Computed values

compound  symmetry  system  functional  result  experiment
F4 Li1 Np1  No. 15  -  r²SCAN+U  formation energy relative to the convex hull 55 meV per atom; ρ 6.58 g/cm^3  -
Al2 Mg1 Se4  No. 166  -  r²SCAN+rVV10  elastic stiffness constant C<sub>11</sub> 96.2 GPa; elastic stiffness constant C<sub>12</sub> 35.7 GPa; elastic stiffness constant C<sub>13</sub> 12.7 GPa; elastic stiffness constant C<sub>33</sub> 46.9 GPa; elastic stiffness constant C<sub>44</sub> 11.6 GPa; elastic stiffness constant C<sub>14</sub> -1.6 GPa  -
Al2 As2 Eu1 O7  No. 155  -  r²SCAN  formation energy relative to the convex hull 40 meV per atom; atomisation energy per atom 5.41 eV per atom; ρ 4.24 g/cm^3  -
MoMn2Co  Fm-3m  -  r²SCAN  nearest-neighbour bond length d(Mn–Co) 2.55 Å; nearest-neighbour bond length d(Mo–Mn) 2.55 Å  -
Cu1 Sr1 Te3 Y1  No. 63  -  r²SCAN+rVV10  EFG tensor eigenvalue V<sub>zz</sub> for Sr -2.44 ×10²¹ V/m²; Sr quadrupolar asymmetry parameter η<sub>Q</sub> 0.44; Sr quadrupolar coupling magnitude 18.0 MHz; max. NQR freq. (Sr) 2.96 MHz; EFG tensor eigenvalue V<sub>zz</sub> for Y -0.73 ×10²¹ V/m²; Y quadrupolar asymmetry parameter η<sub>Q</sub> 0.63  -
K2Ga2As3  P21/c  -  r²SCAN+rVV10  formation energy relative to the convex hull 0.0 meV per atom; atomisation energy per atom 3.04 eV per atom; ρ 4.10 g/cm^3  -
ilmenite NiTiO<sub>3</sub>  -  +2% axial strain in the [0001] direction  PBEsol+U  net spin moment 0.4 μB/atom  unstrained NiTiO3 (R-3): saturation moment per atom 0.446 μB (in a saturating field, 1.5 K, pulsed-field magnetisation)
Co1 Li1 Sb1 Sc1  No. 216  -  r²SCAN  theoretical SOC-corrected minimum direct gap 1.35 eV  -
Ca3 N3 Ru1  No. 63  -  r²SCAN  largest magnetic moment from the spin density integrated over an atomic sphere 0.39 μB  -
Ba1 Ga4 Nb4 O24 Sr7  No. 156  -  PBE0, of the electrons alone, at long wavelengths  refractive index anisotropy (Δn) 0.026; refractive index n 2.017  -
Eu1 O8 Rb1 Se2  No. 12  -  r²SCAN shifted to the HSE06 gap  photon energy at which the direct absorption coefficient reaches 1 μm⁻¹ 3.53 eV; theoretical absorption onset relative to the band gap 0.05 eV; photon energy at which the direct absorption coefficient reaches 10 μm⁻¹ 4.00 eV; direct optical absorption coefficient α at λ = 589 nm 0.00 per μm; ideal solar cell efficiency for a 0.5 μm thick absorber with direct absorption only 1.1 %  -
TaRh2B4  Immm  -  PBEsol  average DOS within approximately ±0.2 eV of the Fermi level 0.218 states/eV per atom  -